Calculated properties

Ni4GaGe3 [No. 146] | DFT-r2SCAN | calculated band gap Eg 0.00 eV
CaMg2In9 [No. 123] | DFT-r2SCAN | elastic tensor component C11 60.7 GPa | elastic tensor component C12 34.3 GPa | elastic tensor component C13 36.4 GPa | elastic tensor component C33 61.4 GPa | elastic tensor component C44 11.7 GPa | elastic tensor component C66 14.9 GPa
BiMn(BO3)2 [P-1] | r²SCAN+U | shear modulus 61.5 GPa | Young's modulus 162 GPa | lateral contraction ratio ν 0.32 | density 5.82 g cm⁻³ | bulk modulus under hydrostatic loading 139 GPa | elastic anisotropy (universal index) 1.3
Ca2Rh4PtSb3 [No. 115] | DFT-r2SCAN | mean net atomic charge of Ca from Bader analysis 1.45 e | mean net atomic charge of Rh from Bader analysis -0.67 e | mean net atomic charge of Pt from Bader analysis -0.70 e | mean net atomic charge of Sb from Bader analysis 0.16 e
Ba6ZnCo5Si6O24 [No. 1] | r²SCAN+U | 3p-projected electron count per Si site in the occupied bands 0.9 | Si 3p-band center vs. VBM (occupied states) -4.49 eV | 2p-projected electron count per O site in the occupied bands 5.3 | O 2p-band center vs. VBM (occupied states) -3.03 eV
Fe3N2 [No. 57] | DFT-r2SCAN | density 6.13 g cm⁻³
C10H6N4O4 [P21/c] | r²SCAN+rVV10 | 2p-projected electron count per N site in the occupied bands 2.7 | N 2p-band center vs. VBM (occupied states) -4.71 eV
LaCoAgSi2 [No. 22] | DFT-r2SCAN | net spin moment 0.33 Bohr magnetons per atom
BaWN3 [P1] | DFT-r2SCAN | energy above the ground-state hull 45 meV per atom | atomisation energy per atom 5.66 eV atom⁻¹ | density 7.74 g cm⁻³ | formation energy E_f calculated with spin–orbit coupling (SOC) -0.773 eV atom⁻¹
HfTiTa2Re4 [No. 123] | DFT-r2SCAN | atomic volume 16.2 Å3/atom
Y6RhSn2 [No. 189] | DFT-r2SCAN | E_form -0.69 eV atom⁻¹
full-Heusler Co2MnGe, Ge 3d core level, reference: germanium, in space group 227 | DFT-r2SCAN | binding energy with respect to EF 28.83 eV | ΔBE -0.53 eV | initial-state CLS -0.26 eV | screening contribution to ΔEB -0.28 eV
LiCu3 [No. 139] | DFT-PBEsol | shear modulus 45 GPa | Young's modulus 118 GPa
Y4Ga2Sn5 [No. 10] | DFT-r2SCAN | Y 4d projected DOS at the Fermi level (states/eV per Y atom) 0.38 | Ga 4s projected DOS at the Fermi level (states/eV per Ga atom) 0.014 | Ga 4p projected DOS at the Fermi level (states/eV per Ga atom) 0.092 | Sn 5s projected DOS at the Fermi level (states/eV per Sn atom) 0.030 | Sn 5p projected DOS at the Fermi level (states/eV per Sn atom) 0.15
BaY2MnS5 [No. 140] | DFT-r2SCAN | electron effective mass for density of states calculations 0.60 mₑ | conduction-band effective DOS at room temperature 1.2e+19 cm⁻³ | energy separation to the next conduction band of the same spin 0.37 eV | effective mass of holes 2.5 mₑ | effective hole mass for density of states calculations 5.5 mₑ | hole effective density of states (Nv) at room temperature 3.2e+20 cm⁻³
K2GdBr5 [No. 62] | DFT-r2SCAN (remark: the magnetic order is undecided) | net spin moment 0.88 Bohr magnetons per atom
D022 NbAl3 | rVV10 | unit-cell parameter a 3.857 Å | c-axis length 8.648 Å; vs experiment: a = 3.832, c = 8.597 Å (D0_22, polycrystal, about 0.9 at.% Ni dissolved, X-ray diffraction)
Pd4Au3Bi2 [No. 12] | DFT-r2SCAN | atomic volume 18.2 Å3/atom
C4H7I2NS2 [No. 9], at a pressure of 2.5 GPa | r²SCAN+D3(BJ) | atomic volume 12.9 Å3/atom; vs experiment: C4H7I2NS2 (Cc) at ambient pressure: volume = 15.58 Å³/atom (293 K, diffraction)
SiSe2 [No. 14], As incorporated on the Si sublattice, 4e position (0.36, 0.2, 0.36), grown under conditions most conducive to this defect | r²SCAN+rVV10 with HSE06 band edges | energy of defect formation with the Fermi level at the gap centre 0.90 eV
CoMn2SiO4 [Cm] | r²SCAN+U | shear modulus 29.5 GPa | Young's modulus 81.0 GPa | lateral contraction ratio ν 0.37 | density 4.43 g cm⁻³ | bulk modulus under hydrostatic loading 101 GPa | elastic anisotropy (universal index) 1.8
Ag2ZrF8 [No. 164] | DFT-r2SCAN | Zr–F nearest-neighbor distance 2.01 Å | Ag–F nearest-neighbor distance 2.07 Å
KNbO(P2O7) [No. 14] | DFT-r2SCAN | electronic contribution to the dielectric constant 2.72 | lowest optical phonon frequency ω_opt(Γ) 37 cm-1 | max. Gamma-point phonon frequency (incl. LO/TO splitting) 1316 cm-1
ordered Hf0.75Zr0.25Zn [No. 123] | DFT-r2SCAN | average imaginary part of the interband relative permittivity (800–2500 nm) 31
V2Rh6Pt [No. 12] | DFT-r2SCAN | ε2^inter(3 eV) 22 | ε2^inter(5 eV) 5.1
Hf2BiS [No. 194] | DFT-r2SCAN | B0 117 GPa
ZrWN2 [No. 11] | DFT-r2SCAN | density 11.43 g cm⁻³ | atomisation energy per atom 6.77 eV atom⁻¹ | density of states at the Fermi energy 0.39 per eV per atom
Zr3AlP [No. 63] | DFT-r2SCAN | B0 114 GPa
luzonite-type In0.25Ga0.75P, Ga self-interstitial, Δμ at the growth limit of lowest defect ΔHf | r²SCAN with HSE06 band edges (remark: further charges may be stable) | formation energy E_f of the defect with charge +3 for a Fermi level at the top of the valence band 1.47 eV | formation energy E_f of the defect with charge +2 for a Fermi level at the top of the valence band 1.88 eV | formation energy E_f of the defect with charge +1 for a Fermi level at the top of the valence band 2.32 eV | formation energy E_f of the defect with charge 0 for a Fermi level at the top of the valence band 4.35 eV
TmNi2Si2(103) slab [No. 139] | RPBE | RPBE adsorption energy of H -0.25 eV | RPBE adsorption energy of S -1.98 eV | RPBE adsorption energy difference E_ads(H) − E_ads(S) 1.73 eV
Ba2ZnSbP [P21/m] | r²SCAN+rVV10 | electron effective mass for density of states calculations 1.8 mₑ | conduction-band effective DOS at room temperature 6.1e+19 cm⁻³ | energy difference between the first and second conduction bands 0.00 eV | effective mass of holes 0.26 mₑ | effective hole mass for density of states calculations 0.46 mₑ | hole effective density of states (Nv) at room temperature 7.9e+18 cm⁻³
Y2SeI2 [No. 166] | rev-vdW-DF2 | net spin moment 0.00 Bohr magnetons per atom